{"compound": "PbPdY", "space_group": "P-62m, no. 189", "method": "PBEsol, at 300 K with vibrations", "mean atomic volume at T = 300 K from the PBEsol functional with lattice vibrations [Å³ per atom]": 22.28}
{"compound": "BaSi₈", "space_group": "R-3m, no. 166", "method": "PBEsol, at 300 K with vibrations", "mean atomic volume at T = 300 K from the PBEsol functional with lattice vibrations [Å³ per atom]": 22.16}
{"compound": "Ni₃Y₃C₂", "space_group": "P-4m2, no. 115", "method": "PBEsol, at 300 K with vibrations", "mean atomic volume at T = 300 K from the PBEsol functional with lattice vibrations [Å³ per atom]": 16.14}
{"compound": "SnIrNb", "space_group": "F-43m, no. 216", "method": "PBEsol, at 300 K with vibrations", "mean atomic volume at T = 300 K from the PBEsol functional with lattice vibrations [Å³ per atom]": 19.67}
{"compound": "AlZnIr₂", "space_group": "Fm-3m, no. 225", "method": "PBEsol, at 300 K with vibrations", "mean atomic volume at T = 300 K from the PBEsol functional with lattice vibrations [Å³ per atom]": 13.46}
{"compound": "Au4Tl3", "space_group": "R-3m", "method": "PBEsol, at 300 K with vibrations", "mean atomic volume at T = 300 K from the PBEsol functional with lattice vibrations [Å³ per atom]": 22.25}
{"compound": "AlLaSrO₄", "space_group": "I4mm, no. 107", "method": "PBEsol, at 300 K with vibrations", "mean atomic volume at T = 300 K from the PBEsol functional with lattice vibrations [Å³ per atom]": 12.66}
{"compound": "NbB₂", "space_group": "R-3m, no. 166", "method": "PBEsol, at 300 K with vibrations", "mean atomic volume at T = 300 K from the PBEsol functional with lattice vibrations [Å³ per atom]": 9.81}
{"compound": "Zn₆MoLi", "space_group": "Fm-3m, no. 225", "method": "PBEsol, at 300 K with vibrations", "mean atomic volume at T = 300 K from the PBEsol functional with lattice vibrations [Å³ per atom]": 14.03}
{"compound": "GaPtDy", "space_group": "Pnma, no. 62", "method": "PBEsol, at 300 K with vibrations", "mean atomic volume at T = 300 K from the PBEsol functional with lattice vibrations [Å³ per atom]": 19.06}
{"compound": "Cu3Ge4As7", "space_group": "C2", "method": "PBEsol, at 300 K with vibrations", "mean atomic volume at T = 300 K from the PBEsol functional with lattice vibrations [Å³ per atom]": 21.48}
{"compound": "NiLaSb", "space_group": "P6₃/mmc, no. 194", "method": "PBEsol, at 300 K with vibrations", "mean atomic volume at T = 300 K from the PBEsol functional with lattice vibrations [Å³ per atom]": 23.17}
{"compound": "YB₂C₂", "space_group": "Pbcn, no. 60", "method": "PBEsol, at 300 K with vibrations", "mean atomic volume at T = 300 K from the PBEsol functional with lattice vibrations [Å³ per atom]": 10.98}
{"compound": "ScB₂C₂", "space_group": "Pmc2₁, no. 26", "method": "PBEsol, at 300 K with vibrations", "mean atomic volume at T = 300 K from the PBEsol functional with lattice vibrations [Å³ per atom]": 9.77}
{"compound": "PrB₆", "space_group": "Pm-3m, no. 221", "method": "PBEsol, at 300 K with vibrations", "mean atomic volume at T = 300 K from the PBEsol functional with lattice vibrations [Å³ per atom]": 10.15, "expt.": "volume 10.00 Å³/atom (diffraction)"}
{"compound": "TaP", "space_group": "I4₁md, no. 109", "method": "PBEsol, at 300 K with vibrations", "mean atomic volume at T = 300 K from the PBEsol functional with lattice vibrations [Å³ per atom]": 15.53}